According to HSE06, monoclinic CoCrTe2 in P21/c, No. 14 has a theoretical smallest direct gap of 0.40 eV. According to HSE06, orthorhombic Ta2O5 (tantalum pentoxide) in Pnma, No. 62 has a theoretical smallest direct gap of 4.57 eV, a theoretical Eg (with SOC) of 4.51 eV, a mass density of 5.88 g/cm³ and a decomposition energy ΔEd (compound minus competing phases) of 33 meV/atom. Measurements on Ta2O5 (Amm2) find a band gap of 4.0 eV (powder, diffuse reflectance). Measurements on Ta2O5 (phase not stated) find a band gap of 4.2 eV (300 K). Measurements on Ta2O5 (rhombic) find a density of 8.2 g/cm³. At the HSE06 level, olivine-type calcium orthogermanate shows a theoretical smallest direct gap of 5.57 eV, a theoretical Eg (with SOC) of 5.46 eV, a mass density of 3.54 g/cm³ and a decomposition energy ΔEd (compound minus competing phases) of -44 meV/atom. When it is measured, the density is 3.53 g/cm³ (γ, olivine type). At the r2SCAN level, pyrochlore In2Ru2O7 shows a theoretical smallest direct gap of 0.44 eV.